First-principles data

Q: What does DFT-r2SCAN give for La2Ni3IrGe4 (P4mm)?
A: The interband ε2 (3 eV) is 9.9 and the interband ε2 (5 eV) is 9.1.

Q: What does DFT-HSE06 give for the (001) surface of CsAuSe3 (C2/c) (10.6 Å film)?
A: The mean distance to the nearest neighbour is 2.628 Å, the distance between the film's outermost nuclei is 10.10 Å and the shortest distance between two atoms is 2.357 Å.

Task: estimate the MS-PBEl result for SnCoMn2 (F-43m) ((111) biaxial strain, ε = -1%) (remark: doubtful: the run may have ended in a false, metastable or unconverged electronic or spin state).
Answer: net magnetic moment 2.2 μB/atom
Experimentally, unstrained SnCoMn2 (F-43m) has a saturation moment per atom of 0.745 μB (polycrystal, 5 K, SQUID).

Task: estimate the MACE-MPA-0 (machine-learned potential) result for TiGeSi2O8 (Pm).
Answer: shear modulus (Hill average) 155.4 GPa, Young's modulus (Hill average) 381.5 GPa, Poisson's ratio (Hill average) 0.227, longitudinal speed of sound in a polycrystal 9.741 km/s, transverse speed of sound in a polycrystal 5.786 km/s and elastic Debye temperature 914.2 K

Q: What does r²SCAN+rVV10 with HSE06 band edges give for S on O's site in C18H12Lu2O14 (P-1) (site 2i at 0.25 0.99 0.61)?
A: The unpaired electrons (charge +1) is 1 and the unpaired electrons (charge 0) is 0.00.

Q: What does DFT-r2SCAN give for Al3RuMg2 (P63/mmc)?
A: The permittivity at 633 nm (ε1) is 1.1 and the permittivity at 633 nm (ε2) is 20.

Q: What does GFN1-xTB (tight binding) give for Mo3SSe5 (P3m1) (remark: doubtful: it relaxed to a cell whose proportions differ from the given one's by over 8%)?
A: The lowest optical phonon at the zone centre (negative if imaginary) is 17.60 cm⁻¹.

Q: What does DFT-HSE06 give for IrNiTeO6 (P-31c)?
A: The calculated band gap is 0.4 eV.

Task: estimate the DFT-r2SCAN result for FeNbTi2 (P4/mmm).
Answer: interband ε2 (0.5 eV) 59, interband ε2 (0.75 eV) 52, interband ε2 (1 eV) 47, interband ε2 (1.25 eV) 45, interband ε2 (1.5 eV) 39 and interband ε2 (2 eV) 23

Q: What does r²SCAN+rVV10 give for Sr(111) on W-ended WC(0001) (tungsten carbide structure)?
A: The work of separation is 1.97 J/m², the work of adhesion (at most twice the metal's surface energy) is 0.859 J/m², the contact angle is 0 degrees and the spacing is 3.00 Å.

Task: estimate the DFT-r2SCAN result for InScMnS3 (Cmcm).
Answer: mean Bader charge (Mn) 1.12 e, mean Bader charge (Sc) 1.86 e, mean Bader charge (In) 0.72 e and mean Bader charge (S) -1.23 e

Task: estimate the DFT-r2SCAN result for Cu5Pt6Ti (Cmmm).
Answer: reflectance (450 nm) 61 %, reflectance (550 nm) 62 %, reflectance (633 nm) 60 % and reflectance (650 nm) 60 %

Task: estimate the DFT-r2SCAN result for Cu3RuSr2Ge4 (P-4m2).
Answer: electrons per atom (filled shells, Ge 4p) 3.2 and band centre from the Fermi level (filled shells, Ge 4p) -3.07 eV

Task: estimate the r²SCAN+U result for NiTe6O13 (R-3).
Answer: mean on site force constant (Ni) 144 N/m, mean on site force constant (Te) 391 N/m and mean on site force constant (O) 195 N/m

Task: estimate the a dielectric-dependent hybrid+SOC result for the Ba0.5Sr0.5HfO3/KTa0.5Nb0.5O3 heterojunction on a (001) Sr0.5Pb0.5SnO3 substrate.
Answer: hole barrier from the first layer into the second -0.420 eV, calculated first layer's gap 5.997 eV and calculated second layer's gap 3.159 eV

Task: estimate the r²SCAN+U result for NiGa2O4 (P4122) (at 300 K).
Answer: lattice thermal conductivity (a) 36 W/(m K), lattice thermal conductivity (b) 36 W/(m K) and lattice thermal conductivity (c) 38 W/(m K)
When NiGa2O4 (alloy, Fd-3m) is measured, the thermal conductivity is 9 W/(m K) (film, 50 nm, 295 K, time-domain thermoreflectance).

Q: What does DFT-PBEsol give for Au3BaSi (Pm-3m)?
A: The volume is 24 Å³/atom.

Task: estimate the DFT-r2SCAN result for Sc3O3(AsO4) (R3m).
Answer: electron mass (in the ab plane) 2.9 m_e and electron mass (along c) 1.3 m_e

Task: estimate the r²SCAN+SOC result for free holes in SnHgCu2Te3S (Cm) (remark: The undoped crystal's own electrons and holes change the coefficient by 10 μV/K or more up to 10²⁰ per cm³ at 300 K, up to 10²⁰ at 600 K and up to 10²⁰ at 900 K, and the second set's often at heavier doping and lower temperature too. Those values, of which some even have their sign reversed, hang on the overlap, and on giving electrons and holes the same relaxation time. r2SCAN can close a real gap. HSE06 gives these bands a gap of 0.25 eV).
Answer: highest power factor over relaxation time (300 K) 7.2 ×10¹⁰ W/(m K² s), highest power factor over relaxation time (600 K) 26 ×10¹⁰ W/(m K² s) and highest power factor over relaxation time (900 K) 45 ×10¹⁰ W/(m K² s)

Q: What does DFT-r2SCAN give for Si–Al–O glass (24.9 at.% Si, 10.2 at.% Al and 65 at.% O) (remark: a learned potential made the glass)?
A: The formation energy is -2.949 eV/atom.

Q: What does SG4 give for Ga4Cr (Im-3m)?
A: The density of states within about 0.4 eV of the Fermi level is 0.264 states/eV per atom.

Q: What does r²SCAN+rVV10 give for Sc5AgTe8 (F-43m)?
A: The elastic constant (C11) is 63.0 GPa, the elastic constant (C12) is 45.9 GPa and the elastic constant (C44) is 17.6 GPa.

Q: What does SOGGA give for C3I3P3 (R-3c) (at 3 GPa) (remark: doubtful)?
A: The hole mass (harmonic mean over directions) is 0.964 m_e.

Q: What does MS1 give for AgBS2 (C2/c)?
A: The hole mass (harmonic mean over directions) is 0.782 m_e.

Q: What does DFT-r2SCAN give for ordered K0.5Li0.5F (C2/m)?
A: The formation energy is -2.9 eV/atom.

Q: What does DFT-HSE06 give for Al6Ru5 (Immm)?
A: The calculated band gap is 0.0 eV.

Q: What does DFT-r2SCAN give for SnNi2Dy6 (Immm)?
A: The states at the Fermi level is 0.83 per eV per atom.

Task: estimate the r²SCAN+U+rVV10 result for NiCs2BrCl6 (I4/mmm).
Answer: energy above hull 89 meV/atom and density 3.51 g/cm³

Task: estimate the DFT-r2SCAN result for BaRhAuP (P4/nmm).
Answer: mean Bader charge (Ba) 1.26 e, mean Bader charge (Rh) -0.19 e, mean Bader charge (Au) -0.49 e and mean Bader charge (P) -0.58 e

Task: estimate the r²SCAN with HSE06 band edges result for MoB on InAlP2(001) (remark: this method failed its lab check).
Answer: electron barrier 1.22 eV and hole barrier 1.01 eV

Q: What does r²SCAN+rVV10 give for the Os(0001)–β-gallia-type Ga2O3(100) interface (remark: this method failed a lab check: a work of adhesion's change between two substrates)?
A: The work of separation is 1.14 J/m², the work of adhesion (at most twice the metal's surface energy) is 1.14 J/m² and the contact angle is 133 degrees.

Task: estimate the DFT-r2SCAN result for CoTa3B4 (Pnma).
Answer: net magnetic moment 0.0 μB/atom